According to lab measurements, FePO4 (Pnma, 24 atoms per cell, diffraction) has a unit cell volume of 268.1 Å³.
In the laboratory, C10H14CdN4O4 (P-1, Z = 1, 293 K, diffraction) shows a unit cell volume of 332.6 Å³.
In the laboratory, Fe2TiO4 (ulvöspinel, inverse spinel, Fd-3m, 56 atoms per cell, 298 K) shows a unit cell volume of 622 Å³.
In the laboratory, H8AuC6N4Cl5 (C2/c, Z = 4, 213 K, diffraction) shows a unit cell volume of 1351 Å³.
According to lab measurements, TaO2 (tetragonal, P42/mnm, Z = 2) has a unit cell volume of 67.97 Å³.
According to lab measurements, YH3 (fcc, Fm-3m, Z = 4, high-pressure phase, extrapolated to ambient pressure, X-ray diffraction) has a unit cell volume of 147.2 Å³.
In the laboratory, KReO4 (tetragonal, I41/a, Z = 4, X-ray diffraction) shows a unit cell volume of 405.8 Å³.
According to lab measurements, C7N2Cl2F3 (P-1, Z = 2, 100 K, diffraction) has a unit cell volume of 380.6 Å³.
According to lab measurements, Cs3CoCl5 (I4/mcm, Z = 4, 10 K, diffraction) has a unit cell volume of 1194 Å³.
In the laboratory, Dy(OH)3 (hexagonal, P63/m, Z = 2) shows a unit cell volume of 120.8 Å³.
According to lab measurements, Al4SiC4 (hexagonal wurtzite-type Al4SiC4, P63mc, 18 atoms per cell, single crystal, XRD and TEM) has a unit cell volume of 202.4 Å³.
According to lab measurements, TmGeAu (P63mc, Z = 2, single crystal, 295 K, single-crystal X-ray diffraction) has a unit cell volume of 119.4 Å³.
According to lab measurements, CdPSe3 (R-3, hexagonal axes, 30 atoms per cell, 295 K, powder X-ray diffraction) has a unit cell volume of 735.6 Å³.
In the laboratory, C2H4O3N5 (P21/c, 56 atoms per cell, 173 K, diffraction) shows a unit cell volume of 547.6 Å³.
According to lab measurements, TiPO4 (Cmcm, 24 atoms per cell, diffraction) has a unit cell volume of 266.1 Å³.
According to lab measurements, MnAs (NiAs type, P63/mmc, 4 atoms per cell, 298 K) has a unit cell volume of 68.41 Å³.